First-principles data

r²SCAN+rVV10 predicts that monoclinic Ba₅Au₂N₂ (C2/m) has a volume of 33.5 A^3/atom.

LDA gives Sn2S2SeTe (P3m1) a volume of 24.3 A^3/atom.

r2SCAN gives monoclinic LaHfFe₂ (P2/m) a volume of 20.4 A^3/atom.

r2SCAN gives monoclinic K₂Mg₃H₈ (C2/m) a volume of 14.5 A^3/atom.

r2SCAN predicts that orthorhombic Y₂NCl₃ (Pbcn) has a volume of 21.9 A^3/atom. As measured, Y2NCl3 (C2/m) has a volume of 21.86 Å³/atom (diffraction).

PBEsol predicts that trigonal CaZn₂As₂ (P-3m1) has a volume of 20.3 A^3/atom. Experimentally, CaZn2As2 (P-3m1) has a volume of 21.03 Å³/atom (diffraction).

r²SCAN+D3(BJ) predicts that rhombohedral ordered Hf₀.₂₅Zr₀.₇₅Se₂ (R-3m) has a volume of 26.1 A^3/atom.

r2SCAN gives rhombohedral Be₃MgSeTe₃ (R3m) a volume of 23.7 A^3/atom.

r²SCAN+U gives monoclinic Sr₂NiPoO₆ (C2/m) a volume of 13.2 A^3/atom.

r2SCAN gives monoclinic La₆FeCu₂ (P2₁/c) a volume of 29.9 A^3/atom.

r2SCAN gives 2H-WSe₂ (P6₃/mmc) a volume of 21.7 A^3/atom. As measured, WSe2 (P63/mmc) has a volume of 20.15 Å³/atom (diffraction).

rVV10 predicts that triclinic C₈H₅ClN₄ (P-1) has a volume of 11.0 A^3/atom. Experiment gives C8H5ClN4 (P-1) a volume of 11.48 Å³/atom (187 K, diffraction).

r²SCAN+rVV10 predicts that rhombohedral ScSbS₃ (R3m) has a volume of 22.7 A^3/atom.

r2SCAN predicts that V4SiC2S (P-6m2) has a volume of 11.2 A^3/atom.

HSE06+D3 gives tetragonal CSe₂ (P4₂/mnm) a volume of 35.7 A^3/atom.

HSE06 gives infinite-layer SrCuO₂ (P4/mmm) (at 2 GPa) a volume of 13.0 A^3/atom.

r2SCAN predicts that orthorhombic Ge₂N₂O (Cmc2₁) has a volume of 13.9 A^3/atom. In experiments on it, the volume is 13.68 Å³/atom (diffraction).

SCAN gives cubic TaVMoRu (F-43m) a volume of 14.9 A^3/atom.

r2SCAN predicts that NaPdSi (P4/nmm) has a volume of 20.0 A^3/atom.

r²SCAN+rVV10 gives cubic MnPo (F-43m) a volume of 33.9 A^3/atom.

r2SCAN predicts that monoclinic NbVIr₂Sn₂ (Pm) has a volume of 19.2 A^3/atom.

r²SCAN+rVV10 gives Rb5TlS4 (Pmmn) a volume of 38.0 A^3/atom.

PET-OMAD-S (machine-learned potential) gives tetragonal Mg₂CdZnSe₄ (I-42m) a volume of 25.6 A^3/atom.

HSE06 gives AuBe5-type HfNi₅ a volume of 12.3 A^3/atom.